DFT results

| compound | space group | case | theory | remark | result | experiment |
|---|---|---|---|---|---|---|
| Cu₂Ga₂TeSe₃ | No. 5 | - | DFT-r2SCAN | - | transverse speed of sound in a polycrystal 2.339 km/s; elastic Debye temperature 272.6 K | - |
| Ga₃PSe₃ | No. 31 | 600 K | DFT-r2SCAN | - | lattice thermal conductivity within one 100 nm grain (a) 4.2 W/(m K); lattice thermal conductivity within one 100 nm grain (b) 1.3 W/(m K); lattice thermal conductivity within one 100 nm grain (c) 1.8 W/(m K) | - |
| Mg₄HgS₅ | No. 160 | Hg_Mg, Wyck. 3a, frac. coords. 0 0 0.4, most defect-favoring growth limit | r²SCAN with HSE06 band edges | - | formation energy with Fermi level at valence band top (charge 0) 0.03 eV | - |
| Sr₂MnPaO₆ | No. 139 | - | r²SCAN+U | - | energy above hull 81 meV/atom; density 6.47 g/cm³; formation energy with spin-orbit coupling -3.203 eV/atom | - |
| LuO₂ | No. 2 | using the LaO₂ cell parameters | DFT-r2SCAN | doubtful: a control may not isolate what it is meant to, or may not be quite as described; without LO-TO splitting | highest zone-center phonon 1110 cm-1 | - |
| CaCdZn₂S₄ | No. 38 | uniaxial [100] strain of +0.75% | DFT-PBEsol | - | lowest optical phonon at the zone centre (negative if imaginary) 46.14 cm⁻¹; mean electronic relative permittivity 5.671; long-wavelength refractive index (mean over directions) 2.381 | - |
| AgZnRhF₆ | No. 163 | - | DFT-r2SCAN | - | vibrational free energy (50 K) 48 meV/atom; vibrational free energy (100 K) 45 meV/atom; vibrational free energy (200 K) 30 meV/atom; vibrational free energy (298 K) 7 meV/atom; vibrational free energy (600 K) -105 meV/atom; vibrational free energy (1000 K) -311 meV/atom | - |
| alpha-aluminium oxyhydroxide | - | - | r²SCAN0 | - | bulk modulus 162 GPa | bulk modulus 145.3 GPa (ultrasonics by Haussühl) |